First-principles data

Compound	Symmetry	Case	Method	Remark	Result	lab value
wurtzite magnesium sulfide	#186	-	PBEsol	-	cell volume per atom 22.5 Å3/atom	MgS (Fm-3m): volume = 17.61 Å³/atom (diffraction)
trigonal MgBeO2	#152	-	r2SCAN	-	formation energy per atom -2.82 eV per atom	-
Ca2SiC2	Ibam	-	r2SCAN, with polar phonons by Feynman's polaron	-	mp* (large electron polaron) 0.316 m0; Fröhlich polaron mass for holes 0.322 m0	-
NaCuFe2S4	Pc	-	r2SCAN	-	formation energy per atom -0.70 eV per atom	-
Ag2S	Cmcm	-	diffusion Monte Carlo on cohesion (with LDA's fixed nodes)	-	E_coh (DMC) 2.81 eV per atom	Ag2S (P21/c): cohesive energy = 3.03 eV per atom (heats of formation)
rhombohedral KScTe2	#166	-	PET-MAD-S 1.6 (machine-learned potential)	-	formation energy per atom -1.52 eV per atom	-
trigonal Tc6RuRh	#156	-	r2SCAN	-	formation energy per atom -0.06 eV per atom	-
ZnO	Cmc21	-	PET-OMAD-S (machine-learned potential)	-	elastic tensor component C44 33.55 GPa; Poisson's ratio (Hill) 0.377; longitudinal sound velocity vl (polycrystalline) 5.820 km/s; isotropic aggregate VS 2.590 km/s; Debye temperature from elastic wave velocities 382.1 K	ZnO (P63mc): Poisson's ratio = 0.348 (ceramic, 298 K, 1.8% porosity), longitudinal speed of sound = 6.4 km/s (300 K), transverse speed of sound = 2945 m/s (single crystal, thickness shear mode), Debye temperature = 440 K (calorimetric, adiabatic calorimetry below 20 K)
1T-titanium disulfide	#164	-	r2SCAN with spin-orbit coupling	-	spin-orbit split-off energy ΔSO (r2SCAN) 0.110 eV; VBM spin splitting (r2SCAN) 0.000 meV; Rashba parameter at the VBM (r2SCAN) 0.00 eV Å; spin splitting at the bottom of the conduction band with the r2SCAN meta-GGA 0.000 meV; Rashba parameter at the conduction band minimum (r2SCAN) 0.00 eV Å	-
monoclinic ordered Cs1.5Rb0.5PdC2	#8	-	PET-OMAD-S (machine-learned potential)	-	compression modulus 32 GPa	-
tetragonal ordered Cs0.5K0.5H	#141	start: HSE06	G₀W₀@HSE06	-	smallest direct quasiparticle gap from G0W0 on top of HSE06 5.47 eV; Eg^dir − Eg (HSE06+G0W0) 0.02 eV	-
rhombohedral Li8PbO6 (octalithium plumbate)	#148	neutral vacant O site (Va(O)), cell size N_atoms = 30	PBEsol	-	mean radial displacement of the defect's first coordination shell (positive outward) 0.188 Å; max. displacement of host atoms 0.598 Å	-
orthorhombic BaBi2S4	#62	-	r2SCAN	-	net magnetic moment μ 0.00 μ_B/atom	-
orthorhombic Ba2AuGe	#51	-	PBE	-	net magnetic moment μ 0.00 μ_B/atom	-
tetragonal NiAgCu2	#123	-	PBE	doubtful: it includes the strain energy of another functional's geometry	formation energy per atom 0.16 eV per atom	-
rhombohedral YAg3(CN)6	#166	-	r2SCAN	-	density 2.34 g/cm^3; E_hull (compound itself excluded from the hull) 432 meV/atom; E_coh per atom 5.34 eV per atom	-
orthorhombic Li6TiSi2O9	#36	-	r2SCAN	-	cell volume per atom 10.1 Å3/atom	-
Si, doped with 10^18.65 cm⁻³ B and 10^19.1 cm⁻³ Sn, grown at 800 °C	-	-	r2SCAN	-	log₁₀(p/cm⁻³) 18.65; decimal logarithm of the solubility in atoms per cubic centimetre 19.39; solute supersaturation Δμ -0.0661 eV	-
hexagonal LiCuTe	#186	-	r2SCAN+rVV10	-	cell volume per atom 18.5 Å3/atom	-
zinc blende aluminum phosphide	#216	uniaxially strained by +2.4% along [001]	PBEsol	-	density 2.337 g/cm^3; mean distance to the closest neighbouring atom 2.374 Å; distance from aluminum to the closest atom in its first coordination shell 2.374 Å; maximum distance from Al to its first-shell neighbors 2.374 Å; mean transverse strain ε_trans -0.789 %	unstrained AlP (cubic, F-43m): density = 2.4 g/cm³ (300 K)
trigonal ordered GaSe0.5S0.5	#164	2D sheet, 1-layer-thick film	PBEsol+D3(BJ)	-	energy of cleavage 0.45 J m-2	-
monoclinic SbBO3	#4	gap: HSE06, wavelength: 589, thickness: 500	an independent-particle absorption spectrum (r2SCAN, shifted to HSE06's gap)	-	theoretical absorption onset relative to the band gap 0.06 eV; spread of the absorption onset energy E_onset between polarisations 0.38 eV; absorption coefficient at 589 nm 0.00 per μm; theoretical maximum solar cell efficiency for a film 500 nm thick 0.0 %; n(589 nm) 1.96; birefringence value (Δn) at λ = 589 nm 0.221	-
cubic ordered Mg0.5Zn0.5Ga3	#225	-	r2SCAN	-	cell volume per atom 17.4 Å3/atom	-
tetragonal BaMnSbF	#129	-	r2SCAN+rVV10	-	vertical energy spacing from the valence band edge to the next band below 0.00 eV; smallest splitting between the lowest and next conduction bands near the conduction band minimum 0.00 eV; smallest energy separation to the next band among states near the valence band maximum 0.00 eV; energy of the lowest opposite-spin conduction state above the conduction band minimum 0.00 eV; abs(Ev↑ − Ev↓) 0.00 eV	-